[r2SCAN+rVV10] I4_1/amd Mo2N(001)/Fm-3m Ag(100) interface: interface separation energy = 2.49 J m⁻², shortest interfacial contact distance = 2.35 angstrom, contact potential difference = -0.51 eV
[r2SCAN+U] MgMn2Sb4O12 (P1): effective mass mn* for electrons 2° away from [11−1] = 0.70 m_0, effective mass mn* for electrons 9° away from [011] = 0.94 m_0, effective mass mn* for electrons 18° away from [1−10] = 2.3 m_0
[r²SCAN] Pd2ZrGa (Pmmn): intensity reflection coefficient at 450 nm = 48 %, intensity reflection coefficient at 550 nm = 51 %, intensity reflection coefficient at 633 nm = 53 %, intensity reflection coefficient at 650 nm = 53 %
[r²SCAN] Zr2Co2Al (P4/mbm): magnitude of the Co quadrupole coupling constant = 35.7 MHz, highest-frequency Co NQR line = 6.82 MHz, principal EFG component Vzz at the Al site = 1.93 ×10²¹ V/m², EFG asymmetry parameter η at the Al site = 0.00, magnitude of the Al quadrupole coupling constant = 6.83 MHz, highest-frequency Al NQR line = 2.05 MHz
[HSE06] diamond cubic Si (Fd-3m), In on Si's site next to P on Si's site (remark: shallow levels aren't counted): only stable charge state = 0 e
[r2SCAN+U] Nd4Ni3O8 (I4/mmm): ratio of bulk to shear moduli (K/G) = 2.63, longitudinal speed of sound = 5.56 km s⁻¹, transverse wave speed cT = 2.80 km s⁻¹, average sound speed v_avg = 3.14 km s⁻¹, characteristic Debye temperature Θ = 395 K, minimum lattice contribution to the thermal conductivity = 1.1 W m-1 K-1
[r²SCAN] Ca2ScS3 (P-3m1): ρ = 2.93 g/cc, formation energy ΔEcp relative to the most competing phases = 41 meV per atom, E_coh = 5.14 eV per atom, density of states at the Fermi energy = 0.28 per eV per atom
[vdW-DF-cx] reedmergnerite (NaSi3BO8): bulk modulus K = 70 GPa; vs lab value: bulk modulus = 69.8 GPa (triclinic feldspar, B ordered in T1o, single crystal, 300 K, high-pressure single-crystal X-ray diffraction)
[r²SCAN] Mg3Cd4S5Se2 (R3m) (remark: without LO-TO splitting): highest Γ-point phonon frequency = 382 cm^-1
[r2SCAN shifted to the HSE06 gap] AgPbInF6 (P4_2nm): refractive index perpendicular to the c axis at 589 nm = 1.62, nc(589 nm) = 1.65
[RS-DDH+SOC] ordered Hf0.5Zr0.5O2 (P2_1), SL with (m, n) = (4, 4): calculated E_gap = 5.63 eV
[r²SCAN] Ni7Cu3 (C2/m): formation enthalpy = 0.06 eV per atom